Sr2PbSnO6 (P21/c) / MACE-MPA-0 (machine-learned potential) / E_form: -2.13 eV atom⁻¹
CaZn2H3O3F3 (Cm) / SevenNet-0+D3(BJ) (machine-learned potential) / E_form: -2.01 eV atom⁻¹
Zr2MoAu (P4/mmm) / DFT-HSE06 / E_form: -0.35 eV atom⁻¹
Sr2PdSi3 (P6/mmm) / DFT-r2SCAN / E_form: -0.71 eV atom⁻¹
La3B2 (P21/m) / DFT-r2SCAN / E_form: -0.26 eV atom⁻¹
La4Te3SeCl4 (Fmm2) / SevenNet-0+D3(BJ) (machine-learned potential) / E_form: -2.02 eV atom⁻¹
TiV3In2Ge2 (P3m1) / r2SCAN+D3(BJ) / E_form: 0.08 eV atom⁻¹
Fe4As5O13 (P-1) / r2SCAN+U / E_form: -1.50 eV atom⁻¹
Rb2GaNpS5 (Cmc21) / r2SCAN+rVV10 / E_form: -1.31 eV atom⁻¹
SrRhGa (P4/nmm) / AM05 / E_form: -0.59 eV atom⁻¹
SrMgLa2 (Pmm2) / DFT-HSE06 / E_form: 0.05 eV atom⁻¹
TlSc2I6 (C2/m) / r2SCAN+rVV10 / E_form: -1.21 eV atom⁻¹
NaZnHf2F11 (C2/m) / DFT-r2SCAN / E_form: -3.66 eV atom⁻¹
CsGdMgSe3 (Cmcm) / r2SCAN+rVV10 / E_form: -1.82 eV atom⁻¹
Sr2NCl (Fd-3m) / DFT-r2SCAN / E_form: -1.66 eV atom⁻¹
IrGe (Pnma) / DFT-r2SCAN / E_form: -0.34 eV atom⁻¹ [measured: formation enthalpy = -66.21 kJ/mol, or -0.3431 eV/atom (direct synthesis calorimetry)]